Calculated properties

Formula, Symmetry, Case, Method, Remark, Result, experimental value
LiYbP4O12 (lithium ytterbium polyphosphate), No. 15, at 600 K, r²SCAN, -, frequency ω at which the normalized cumulative κL reaches 50% 54 cm^-1; frequency ω at which the normalized cumulative κL reaches 90% 774 cm^-1, -
InSnTe3, C2/m, -, r²SCAN+rVV10, -, avg. on-site spring constant k of In 74 N/m; avg. on-site spring constant k of Sn 75 N/m; avg. on-site spring constant k of Te 66 N/m, -
Hf3Sc2Zn, P4/mmm, -, vdW-DF3-opt2, -, "near-Fermi-level density of states (DOS, window half-width ≈ 0.2 eV) 1.117 states/eV per atom", -
CrSbF10, No. 14, -, r²SCAN+U+rVV10, -, nearest-neighbour Cr–F distance 1.68 Å; nearest-neighbour Sb–F distance 1.86 Å, -
Rb2BrClF8, No. 71, -, r²SCAN shifted to the HSE06 gap, -, direct-transition absorption onset at α = 1 × 10⁴ cm⁻¹ 5.76 eV; calculated absorption onset relative to the band gap 0.68 eV; direct-transition absorption onset at α = 10 × 10⁴ cm⁻¹ 6.46 eV; α_dir(589 nm) 0.00 per μm; ideal PCE at 0.5 μm absorber thickness (direct transitions only) 0.0 %, -
Ca2Pt2ZnIn3, Cm, -, r²SCAN, -, average QTAIM charge of Ca 1.40 e; average QTAIM charge of Pt -1.56 e; average QTAIM charge of Zn 0.06 e; average QTAIM charge of In 0.09 e, -
GaAl2P3, I-4m2, -, r²SCAN, -, cell volume per atom 20.4 Å^3/atom, -
PdSe2 on PtSSe, -, -, r²SCAN+rVV10 with HSE06 band edges, this method failed a lab check: barrier for holes, band offset VBM(PtSSe) − VBM(PdSe2) -0.0343 eV, -
Cs2KPaSe4, No. 10, -, r²SCAN+rVV10 shifted to the HSE06 gap, -, calculated absorption onset relative to the band gap 0.34 eV; direct-transition absorption onset at α = 10 × 10⁴ cm⁻¹ 3.04 eV; α_dir(589 nm) 0.00 per μm; ideal PCE at 0.5 μm absorber thickness (direct transitions only) 9.8 %, -
Ti3SiC2, P63/mmc, -, r²SCAN, -, linear strain along a (%) per 1% increase in volume 0.34; percent change in lattice parameter c per 1% change in volume 0.33, -
Ba4Ga2Te2S5, No. 127, -, r²SCAN+rVV10, without LO-TO splitting, top zone-centre optical mode 375 cm^-1, -
C12H12ClN3O5, P-1, -, r²SCAN+rVV10, -, me* (14° from [01−1]) 1.2 m_0; electron effective mass at 19° from the c axis 8.1 m_0, -
Cu7O4(TeO4)2(SO4)2, No. 2, -, r²SCAN, -, cell volume per atom 12.5 Å^3/atom, -
TaSbO4, No. 9, -, HSE06, -, calculated band gap 3.69 eV, "TaSbO4 (Pna21): band gap = 3.7 eV (powder, diffuse reflectance)"
SrGaF6, R-3m, -, r²SCAN, -, hyperbolic bandwidth 0.12 eV; average interband contribution to Im(ε) in the 800–2500 nm range 2.6, -
CsRbAuI, No. 216, -, PBEsol, without LO-TO splitting, top zone-centre optical mode 72 cm^-1, -